## Ca13O48Pb2Tc2Ti15 in P1, #1
r²SCAN results
cell volume per atom: 11.3 A^3/atom

## O4PuZn in Pnc2, #30
r2SCAN+U results
cell volume per atom: 12.8 A^3/atom

## As2NaNiV in I-4m2, #119
PBEsol results
cell volume per atom: 17.6 A^3/atom

## GeSiC2 in R3m
PBEsol results
cell volume per atom: 11.6 A^3/atom

## EuRuSn3 in Pm-3n, #223
r²SCAN results
cell volume per atom: 23.4 A^3/atom

## chalcopyrite AgGaS2, -3% (110) biaxial strain
r²SCAN results
cell volume per atom: 20.9 A^3/atom
expt.: unstrained AgGaS2 (I-42d): volume 21.15 Å³/atom (diffraction)

## As3HfNi4PTiZr in Pm, #6, -2% (001) biaxial strain
r²SCAN results
cell volume per atom: 14.7 A^3/atom

## HKNaSb in P3m1, #156
vdW-DF2 results
cell volume per atom: 30.8 A^3/atom

## O6Sc2SnSr in R3, #146, at a pressure of 4 GPa
PBEsol results
cell volume per atom: 12.4 A^3/atom

## AgAuRu2Se5 in Pca2_1, #29, NSP calculation
r2SCAN+rVV10 results
cell volume per atom: 18.6 A^3/atom

## PbO in Pmn21
r2SCAN+rVV10 results
cell volume per atom: 18.7 A^3/atom
expt.: PbO (P4/nmm): volume 19.84 Å³/atom (diffraction)

## CsCu12Ni4Sb2Si14Tb7 in P4/mmm, #123
r²SCAN results
cell volume per atom: 16.8 A^3/atom

## AsGa5PSb3 in R3m, #160, +0.8% (10-10) biaxial strain
PBEsol results
cell volume per atom: 25.9 A^3/atom

## Ag5CuMg2 in Pbam, #55
r²SCAN results
cell volume per atom: 16.7 A^3/atom

## B3 BeS
AFQMC results
cell volume per atom: 14.3 A^3/atom

## In2S2Se2Sr in Cccm, #66
HSEsol results
cell volume per atom: 26.9 A^3/atom

## C4GaZr6 in Cmcm, #63
r²SCAN results
cell volume per atom: 15.2 A^3/atom

## ClInS4Sb2 in C2/m, #12
RPBE results
remark: it relaxed far from the starting structure
cell volume per atom: 33.3 A^3/atom
expt.: volume 24.32 Å³/atom (293 K, diffraction)

## Ti12Cu3Ni in I4/mmm
HSE06 results
cell volume per atom: 15.6 A^3/atom

## B2Cl3I3 in Pm, at 1.5 GPa
HSE06+D3 results
cell volume per atom: 30.5 A^3/atom

## Cr4Se8Sr in R-3m, #166, FM ordering
PBEsol results
cell volume per atom: 24.3 A^3/atom

## Co2PtSe4 in Fd-3m, #227
r²SCAN results
cell volume per atom: 18.1 A^3/atom

## AcS4U in C2/c, #15
r2SCAN+rVV10 results
cell volume per atom: 26.4 A^3/atom

## 6R-TaSe2 in R3m
rVV10 results
cell volume per atom: 22.7 A^3/atom
expt.: TaSe2 (P63/mmc): volume 21.67 Å³/atom (diffraction)

## pyrite-type PbO2 in Pa-3, -1% biaxial strain in the (001) plane
MACE-MPA-0 (machine-learned potential) results
cell volume per atom: 13.4 A^3/atom
expt.: unstrained PbO2 (P42/mnm): volume 13.88 Å³/atom (diffraction)

## wurtzite BeSe in P6_3mc, #186
r²SCAN results
cell volume per atom: 17.2 A^3/atom

## Ba2Cd2Cu2Te5 in P1, #1, at a pressure of 0.5 GPa
PBEsol results
cell volume per atom: 29.9 A^3/atom

## BaAuGa in P213
PET-OMAD-S (machine-learned potential) results
cell volume per atom: 27.5 A^3/atom

## AgAlC4N4 in P-43m, #215
PET-OMat-S (machine-learned potential) results
cell volume per atom: 23.8 A^3/atom

## Cl18CsGdNb6 in R3, #146
r2SCAN+rVV10 results
cell volume per atom: 24.9 A^3/atom

## BiMgRbSe3 in P2_1/m, #11
r2SCAN+rVV10 results
cell volume per atom: 32.0 A^3/atom

## GeO2SiSr6 in Imm2, #44, at a pressure of 1 GPa
PBEsol results
cell volume per atom: 24.5 A^3/atom